Computed values

Formula; Space group; Case; Functional; Remark; Result; experiment
Cu2V2O7; Fdd2; (010) surface, ending in O over CuO; r2SCAN; -; "depth of empty surface states below the conduction band minimum 0.55 eV; half the trace of the surface stress tensor (tensile positive) 0.8 N/m"; -
tetragonal AgInS2(101) on top of tetragonal PbF4(001); -; -; r²SCAN+rVV10; -; "ideal work of separation (W_sep) 1.38 J/m²; minimum interfacial distance 2.01 Å; dipole potential step across the interface -2.60 eV"; -
EuPtH6 (europium platinum hydride); R-3m; -; r2SCAN; -; "occupation n_1s per H atom 1.1; occupied H 1s band centre relative to EF -5.62 eV"; -
CoNiAs4 (cobalt nickel arsenide); P2/m; -; r2SCAN; metallic, and in good metals electrons carry most of the heat; "B/G 1.54; longitudinal wave speed cL 5.83 km s⁻¹; speed of sound (transverse waves) 3.44 km s⁻¹; Debye velocity 3.82 km s⁻¹; Debye temp. 452 K; κph,min 1.1 W/(m·K)"; -
C3H9N3O3; P-1; -; r²SCAN+rVV10 shifted to the HSE06 gap; -; "n(0) 1.55; clamped-ion dielectric permittivity ε(∞) 2.41; refractive index at a wavelength of 589 nm 1.57; birefringence Δn at long wavelengths 0.217; optical birefringence at 589 nm 0.232; Abbe's number 49"; -
Sr3BiAs (strontium bismuth arsenide); Pmmn; evaluated at temperature T = 300 K; r²SCAN+rVV10; -; "wavenumber below which vibrational modes carry 50% of the heat current 60 1/cm; wavenumber below which vibrational modes carry 90% of the heat current 130 1/cm"; -
Ti-Fe-Rh compound Ti2FeRh; P4/mmm; -; r2SCAN; -; "ρλ along the worst axis 10.2 ×10⁻¹⁶ Ω m²; spin polarization of the current 50 %"; -
RbAgS3 (rubidium silver sulfide); C2/c; -; r²SCAN+rVV10; -; "shortest S–S distance 2.11 Å; distance between the nearest silver and sulfur atoms 2.38 Å; distance between the nearest rubidium and sulfur atoms 3.33 Å"; -
kyanite-type Al2GeO5; P-1; Al-on-Ge antisite defect (Al_Ge), lattice site 2i, frac. coords [0.31, 0.29, 0.67]; r²SCAN with HSE06 band edges; further charges may be stable; photoluminescence linewidth at room temperature for recombination of a conduction-band electron with the defect in charge state 0 0.81 eV; -
BaYCuCoO5; P4/nmm; -; r2SCAN; -; "critical temperature for antiferromagnetic order 413 K; mean-field critical temperature 635 K; bandwidth of spin-wave excitations 354 meV; maximum spin-wave velocity 30 km s⁻¹; lowest spin-wave speed c_min 11 km s⁻¹"; -
Y4Te3Se2S2; C2/m; -; r²SCAN+rVV10; -; "hole effective mass at 13° from [101] 0.89 m0; b-axis hole effective mass 1.1 m0; hole effective mass at 12° from [10−1] 1.7 m0"; -
EuAl2Se2S2; Cccm; -; r²SCAN+rVV10; -; conduction-band effective mass 0.62 m0; -
KLi2Bi; Pmmn; -; r²SCAN+rVV10; -; computed lowest direct bandgap including spin-orbit interaction 0.48 eV; -
RbCaSb (rubidium calcium antimonide); P4/nmm; (100)-oriented surface, 16.0 Å slab; HSE06; -; valence band maximum below the vacuum level 3.7 eV; -
Ta-W compound Ta3W2; R-3m; -; r2SCAN; -; lowest ω_opt(Γ) (< 0 if imaginary) 144.6 1/cm; -
CsCl-type CdO; -; -; PBE0; -; E_f -0.6 eV per atom; CdO (Fm-3m): formation enthalpy -62.2 kcal/mol (298 K)
Hf2Ni2InSb (hafnium nickel indium antimonide); I-42d; -; r2SCAN; -; "Fröhlich coupling constant α for holes 0.234; binding energy of the hole polaron 7.0 meV; m* (hole polaron) 0.91 m0; mean energy of the longitudinal polar phonons 30 meV"; -
ferruccite (NaBF4); Cmcm; -; PET-MAD (a learned potential that was trained on r²SCAN), at its own relaxed structure and not DFT's; -; volume per atom 12 Å^3/atom; volume 12.11 Å³/atom (diffraction)
Nb2TiSiC4; P3m1; Ta at the Nb position (Ta_Nb) (site 2 of 2), site fraction 1/8; r2SCAN; -; substitutional energy -0.2 eV; -
FrGaS2; C2/c; -; r²SCAN+rVV10; -; computed band-gap energy 3.5 eV; -
Ge2TeSe; R3m; -; r²SCAN+rVV10; -; "energy above the convex hull 85 meV/atom; cohesive energy per atom 3.40 eV per atom; volumetric mass density 5.44 g/cc; E_form (SOC) -0.066 eV per atom"; -
Hf2SSe2Te; P3m1; +1.5% uniaxial strain along [11-20], other dimensions held; HSE06+D3(BJ); -; "DOS near EF (about ±0.2 eV) 0.122 states/eV per atom; elastic strain energy 2.032 meV/atom; uniaxial tensile stress (negative in compression) 1.715 GPa"; -
C30H38N6O4; P-1; -; r²SCAN+rVV10; -; E_f -0.2 eV per atom; -
InGa4P2As3; Imm2; uniaxial strain ε = -3% along [010]; HSE06; -; "computed minimum direct band gap 1.525 eV; elastic strain energy 8.656 meV/atom; uniaxial tensile stress (negative in compression) -3.911 GPa"; -